Formula	Space group	System	Functional	Remark	Result	experiment
Hf4Mn	Ibam	-1% biaxial strain in the (001) plane	BEEF-vdW	-	near-Fermi-level density of states (DOS, window half-width ≈ 0.2 eV) 1.104 states/eV per atom; degree of spin polarisation around EF -10.03 %; maximum spin magnetic moment on a single atom 0.624 Bohr magnetons	-
double perovskite Ca2FeSbO6	-	-	r2SCAN+U	-	magnetic moment per atom 0.0 μB per atom	-
CsCu3O2	P-3m1	-	r²SCAN	-	mass-specific isochoric heat capacity at 298 K 0.356 J g⁻¹ K⁻¹	-
Y4SbTe7	P-4m2	-	r2SCAN+rVV10	-	CIELAB lightness L* 61; CIE a* 3; CIE b* -11; colour coordinate C* (CIELAB) 11	-
V2Fe3Sn3	Pmmm	-	PBEsol	-	near-Fermi-level density of states (DOS, window half-width ≈ 0.2 eV) 1.089 states/eV per atom; degree of spin polarisation around EF -6.76 %; maximum spin magnetic moment on a single atom 2.214 Bohr magnetons	-
Ti2Ir2In	P4/mbm	-	r²SCAN	-	ε1 at 633 nm 9.5; imaginary permittivity ε″ at 633 nm 32	-
Au1 Ba3 Ga1	C2/m, #12	-	r²SCAN	-	formation energy -0.5 eV per atom	-
In1 Pt1 Ru1 Zr1	I-4m2, #119	-	r²SCAN	-	principal EFG component Vzz at the In site 1.23 ×10²¹ V/m²; In quadrupolar asymmetry parameter ηQ 0.00; abs(CQ) for In 22.9 MHz; highest ν_NQR(In) 3.82 MHz	-
Ag1 Ca1 Mg3	Cmmm, #65	-	r²SCAN	-	reflectance (λ = 450 nm) 77 %; reflectance (λ = 550 nm) 78 %; reflectance (λ = 633 nm) 80 %; reflectance (λ = 650 nm) 80 %	-
Cu3 La4 Sb8	I-42m, #121	-	r2SCAN+rVV10	-	calculated E_gap with SO coupling 0.00 eV	-
AgAu2F8	P21/c	-	r²SCAN	-	shear elastic modulus 11.4 GPa; Young's modulus 29.5 GPa; ν 0.29; calculated density 6.84 g cm⁻³; incompressibility K 22.3 GPa; A^U 1.0	-
Tl2S5	P212121	-	r2SCAN+rVV10	-	linear pressure coefficient of Eg -50.5 meV/GPa; calculated volume deformation potential of the band gap aV 0.99 eV; calculated V(∂Eg^dir/∂V) 0.84 eV; incompressibility K 19.7 GPa	-
Nb1 Te4 Zr4	I4/m, #87	-	r2SCAN+rVV10	-	shear elastic modulus 32 GPa; Young's modulus 84 GPa	-
As1 P3 Si2 Zn2	C2, #5	conduction-band electrons	HSE06 with spin–orbit coupling	-	thermopower S with 1e+18 carriers/cm³ at 900 K -630 uV/K; thermopower S with 1e+19 carriers/cm³ at 900 K -433 uV/K; thermopower S with 1e+20 carriers/cm³ at 900 K -242 uV/K; thermopower S with 1e+21 carriers/cm³ at 900 K -97 uV/K	-
Pb2 S1 Se1	I4_1/amd, #141	-	HSE06	-	calculated band gap Eg 0.8 eV	PbS0.5Se0.5 (alloy, Fm-3m): band gap = 0.33 eV (300 K)
BaAgSb2	P4/nmm	-	r2SCAN+rVV10	-	average Bader charge of Ba 1.28 e; average Bader charge of Ag -0.13 e; average Bader charge of Sb -0.57 e	-
CuInTe2	Pmn21	-	r²SCAN	-	calculated density 5.905 g cm⁻³; average nearest-neighbor distance 2.635 Å; length of lattice vector a 4.428 Å; b lattice parameter 8.872 Å; lattice constant c 6.206 Å; minimum nearest-neighbour distance for Cu 2.575 Å	CuInTe2 (chalcopyrite, I-42d): density = 6.1 g/cm³
alpha-Al2O3	-	Si substituting for Al, at the defect's most favorable μ limit	r2SCAN with HSE06 band edges	-	formation energy (EF = Eg/2) 0.72 eV	-
Pd1 Sn1 Y2	Amm2, #38	-	r²SCAN	-	unscreened plasma frequency 2.86 eV; RMS Fermi velocity 4.10 ×10⁵ m/s; ρλ 26.1 ×10⁻¹⁶ Ω m²; smallest intraband plasma frequency 1.47 eV; largest intraband plasma frequency 4.10 eV; resistivity–mean free path product along the best axis 13.6 ×10⁻¹⁶ Ω m²	-
Bi1 Br6 Li2 Na1	R-3, #148	-	PBEsol	-	volume per atom 29 Å3/atom	-
K2 Sn1 Te4 U1	P2/m, #10	-	r2SCAN+rVV10	-	DOS-weighted average of E − E_VBM over occupied Sn 5s states -5.47 eV; number of electrons in occupied 5p states per Sn atom 1.8; number of electrons in occupied 5s states per Te atom 1.7; DOS-weighted average of E − E_VBM over occupied Te 5s states -10.51 eV; number of electrons in occupied 5p states per Te atom 4.6; DOS-weighted average of E − E_VBM over occupied Te 5p states -1.99 eV	-
Al1 Co2 Mn5 (122)	Pmn2_1, #31	-	r²SCAN	-	surface energy per unit area 2.0 J/m²	-
Co1 F6 Mg1 Sr1	P-31c, #163	-	r2SCAN+U	-	ΔE to next VB (same spin) 0.00 eV; energy distance to the opposite-spin VBM 0.89 eV	-
Ge1 O4 Sr2	Ama2, #40	-	HSE06+BSE	-	n(589 nm) with excitonic effects 1.901	-
Ca2BiBr	R-3m	-1% uniaxial strain along [0001]	r²SCAN	-	minimum optical phonon frequency ω_min at the Γ point (imaginary modes negative) 42.42 cm-1	-
Au1 Cu1 Pd6	P4/mmm, #123	-	PBEsol	without LO-TO splitting	highest-frequency Γ mode without LO–TO splitting 229 cm-1	-
As1 Cd2 Ge1 P3 Si1	P1, #1	-	LDA	-	calculated band gap Eg 1.0 eV	-
Ca1 O10 V4	Pmm2, #25	-	r²SCAN	-	magnetic moment per atom 0.0 μB per atom	-
Br6 K1 Ti1 V1	C2/c, #15	-	r2SCAN with spin–orbit coupling	-	Ti orbital moment for magnetization along the b axis -0.019 Bohr magnetons; V orbital moment for magnetization along the b axis -0.013 Bohr magnetons; local orbital moment on Ti with [1 0 0.46] as the spin quantisation axis -0.009 Bohr magnetons; local orbital moment on V with [1 0 0.46] as the spin quantisation axis -0.014 Bohr magnetons	-
bytízite (Cu3SbSe3)	-	Sb self-interstitial, at the defect's most favorable μ limit	r2SCAN with HSE06 band edges	further charges may be stable	formation energy (EF = Eg/2) 2.11 eV	-
S3 Sb16 Se21	P-1, #2	conduction-band electrons	r2SCAN with spin–orbit coupling	The undoped crystal's own electrons and holes change the coefficient by 10 μV/K or more up to 10¹⁸ per cm³ at 900 K, and the second set's often at heavier doping and lower temperature too. Those values hang on the gap, and on giving electrons and holes the same relaxation time. r2SCAN usually makes a gap too narrow	thermopower S with 1e+18 carriers/cm³ at 300 K -505 uV/K; thermopower S with 1e+19 carriers/cm³ at 300 K -310 uV/K; thermopower S with 1e+20 carriers/cm³ at 300 K -132 uV/K; thermopower S with 1e+21 carriers/cm³ at 300 K -18 uV/K	-
Zr2Cu2Ga	P4/mbm	-	r²SCAN	-	PDOS(EF) of zirconium 4d orbitals per eV per atom of Zr 1.00; PDOS(EF) of copper 3d orbitals per eV per atom of Cu 0.16; PDOS(EF) of gallium 4s orbitals per eV per atom of Ga 0.017; PDOS(EF) of gallium 4p orbitals per eV per atom of Ga 0.33	-